NaAl3As2Te2 (P-4m2)
functional: r2SCAN+rVV10
formation energy per atom: -0.7 eV/atom

cubic Ni5Ca (#216)
functional: DFT (r2SCAN)
formation energy per atom: 0.1 eV/atom

orthorhombic NbTi3Ge2 (#25)
functional: DFT (r2SCAN)
formation energy per atom: -0.7 eV/atom

orthorhombic AlNi6Ti5 (#71)
functional: DFT (r2SCAN)
formation energy per atom: -0.4 eV/atom

cubic Pd3Gd (#221)
functional: r2SCAN+D4
formation energy per atom: -0.9 eV/atom
experiment: formation enthalpy = -319 kJ/mol (powder, direct synthesis calorimetry)

tetragonal RuVTa (#107)
functional: DFT (r2SCAN)
formation energy per atom: -0.3 eV/atom

monoclinic PuGaPbO5 (#15)
functional: DFT (r2SCAN)
formation energy per atom: -2.3 eV/atom

orthorhombic MnVTa (#74)
functional: SevenNet-l3i5 (machine-learned potential)
formation energy per atom: -0.3 eV/atom

Co2Cu2Al3 (I4mm)
functional: MS-B86bl
remark: doubtful: it includes the strain energy of another functional's geometry
formation energy per atom: -0.4 eV/atom

triclinic Mo2Cu3O9 (#2)
functional: hybrid DFT (HSE06)
remark: doubtful: it includes the strain energy of another functional's geometry
formation energy per atom: -1.4 eV/atom

Hf4SbC2As (P-6m2)
functional: DFT-LDA
formation energy per atom: -1.0 eV/atom

NaAlTe2 (I-42d)
functional: HSE06+D3
formation energy per atom: -0.8 eV/atom

orthorhombic Co2C (#58)
functional: PET-OMat-S (machine-learned potential)
formation energy per atom: 0.1 eV/atom
experiment: formation enthalpy = 4 kcal/mol (orthorhombic, 298 K)

trigonal Hf6C (#162)
functional: DFT (PBEsol)
formation energy per atom: -0.2 eV/atom

orthorhombic Au2MgCa3 (#71)
functional: DFT (r2SCAN)
formation energy per atom: -0.6 eV/atom

A15 SnV3
functional: PBE+D3
formation energy per atom: -0.1 eV/atom
experiment: formation enthalpy = -66.9 kJ/mol (cubic, 298 K)